1. Nb2BiTe3 (P-3m1): rev-vdW-DF2 volume 25.1 A^3/atom
2. CoMn3Ni4 (P4/mmm), +0.8% uniaxial strain along [110]: MEAM (force field) (remark: not the ground state) volume 11.5 A^3/atom
3. Sn2Au2MgSr (P-3m1): vdW-DF-cx volume 23.8 A^3/atom
4. ordered Cs2KSb0.5P0.5 (P-6m2): HSE06 hybrid DFT volume 47.0 A^3/atom
5. CoNb2Ti2 (I4/mmm): r2SCAN meta-GGA volume 15.9 A^3/atom
6. Sc4Pb3O9 (R-3): r2SCAN meta-GGA volume 13.9 A^3/atom
7. UBa2P2O10 (C2/m), +1.5% biaxial strain parallel to (100): DFT (PBEsol) volume 15.7 A^3/atom [experimental value: unstrained UBa2P2O10 (C2/m): volume 15.35 Å³/atom (293 K, diffraction)]
8. TiRh2Ge (Fm-3m): DFT (PBEsol) volume 14.1 A^3/atom
9. Hf4AlC2Bi (P-6m2): r2SCAN meta-GGA volume 17.3 A^3/atom
10. VMnTl2F6 (Fm-3m): r2SCAN+U volume 15.0 A^3/atom
11. CdPb2S3 (I4/mmm), +1% biaxial strain parallel to (110): SevenNet-0 (machine-learned potential) volume 25.9 A^3/atom
12. Ni3Ca2P (R-3m): MS0 volume 15.1 A^3/atom